According to r2SCAN+rVV10, Cs3PaSn2Te6 in C2/m has a main component Vzz of the EFG tensor at Pa of 12.2 ×10²¹ V/m², an asymmetry parameter of the electric field gradient at Pa of 0.15, a main component Vzz of the EFG tensor at Sn of -1.96 ×10²¹ V/m² and an asymmetry parameter of the electric field gradient at Sn of 0.21.
At the DFT (r2SCAN) level, rosiaite-type CaSb2O6 shows a vibrational contribution to the free energy at 50 K of 72 meV/atom, a vibrational contribution to the free energy at 100 K of 71 meV/atom, a vibrational contribution to the free energy at 200 K of 63 meV/atom, a vibrational contribution to the free energy at 298 K of 48 meV/atom, a vibrational contribution to the free energy at 600 K of -31 meV/atom and a vibrational contribution to the free energy at 1000 K of -192 meV/atom.
According to DFT (PBEsol), Hf6PbAs2 in P3 has a mean density of states in a window of roughly ±0.4 eV centred on EF of 0.533 states/eV per atom.
According to hybrid DFT (HSE06), Al2PAs in P-6m2 has a calculated bandgap of 0.0 eV.
At the r2SCAN+rVV10 level, AuBi2 in P-3m1 shows a 450 nm reflectance of 83 %, a 550 nm reflectance of 84 %, a 633 nm reflectance of 80 % and a 650 nm reflectance of 81 %.
At the PET-MAD-S 1.6 (machine-learned potential) level, Ca2CdAuZn4 in Pm shows an enthalpy of formation of -0.4 eV per atom.
According to r2SCAN+SOC, NiSn in P63/mmc (+1.5% uniaxial strain along [0001], other dimensions held) has a mean density of states in a window of roughly ±0.2 eV centred on EF of 0.515 states/eV per atom and an average Fermi velocity of 7.119 10⁵ m/s.
At the r2SCAN+rVV10 level, YbPO4 in I41/amd shows an enthalpy of formation of -3.1 eV per atom. Experimentally, YbPO4 (I41/amd) has a formation enthalpy of -1937 kJ/mol (powder, 298 K, oxide-melt drop solution calorimetry).
At the DFT (r2SCAN) level, Ca3Cu4Ge4 in Immm shows a density of 5.57 g/cc, an energy relative to competing phases of 40 meV/atom, an energy of cohesion of 3.82 eV per atom and a DOS at EF of 0.44 per eV per atom.
According to DFT (r2SCAN), NbMnAl2 in P4/mmm has a 450 nm reflectance of 53 %, a 550 nm reflectance of 53 %, a 633 nm reflectance of 55 % and a 650 nm reflectance of 56 %.
According to r2SCAN with HSE06's shift, amorphous Al56Si31Ti13 oxide (remark: a learned potential made the glass) has a calculated Tauc gap of 4.279 eV and an index of refraction at 633 nm of 1.683.
At the DFT (r2SCAN) level, Y2MgRh5B2 in P4/mbm shows an enthalpy of formation of -0.8 eV per atom.